According to r2SCAN meta-GGA, intermetallic CaTi2Ir2 [I4/mmm] has a bulk modulus of 137 GPa. According to r2SCAN meta-GGA, the chromium germanide CrGe [Amm2] has a bulk modulus of 82 GPa. At the r2SCAN meta-GGA level, intermetallic Zr3CoCu2 [Cmmm] shows a bulk modulus of 125 GPa. At the HSE06 hybrid DFT level, RbIBr2 [R-3m] shows a bulk modulus of 8 GPa. At the PET-OMat-S (machine-learned potential) level, rock-salt YTe [Fm-3m] shows a bulk modulus of 60 GPa. Experimentally, it has a bulk modulus of 67 GPa (powder, high-pressure energy-dispersive XRD). According to r2SCAN+rVV10, Ba2TeF2 [I4/mmm] has a bulk modulus of 45 GPa. At the r2SCAN+U level, the strontium nickel scandium oxide Sr3NiScO6 [C2/c] shows a bulk modulus of 122 GPa. According to SevenNet-l3i5 (machine-learned potential), Ba4SbTe2Br [I4/mmm] has a bulk modulus of 23 GPa. At the MACE-MPA-0 (machine-learned potential) level, intermetallic TiFe4Au [F-43m] shows a bulk modulus of 149 GPa. At the r2SCAN+U level, the silver nickel palladium oxide AgNiPd2O6 [C2/m] shows a bulk modulus of 79 GPa. According to PET-OMat-S (machine-learned potential), the nickel copper selenide Ni4CuSe8 [F-43m] has a bulk modulus of 58 GPa. At the r2SCAN meta-GGA level, intermetallic Yb7Ni4Sn13 [P4/m] shows a bulk modulus of 68 GPa. According to r2SCAN meta-GGA, the cerium silver fluoride CeAg3F7 [Cm] has a bulk modulus of 45 GPa. According to r2SCAN+U, BaSrNiWO6 [F-43m] has a bulk modulus of 150 GPa. According to r2SCAN meta-GGA, intermetallic Rh2PdPt [P4mm] has a bulk modulus of 250 GPa. At the r2SCAN meta-GGA level, the silver palladium oxide AgPdO2 [C2/m] shows a bulk modulus of 81 GPa.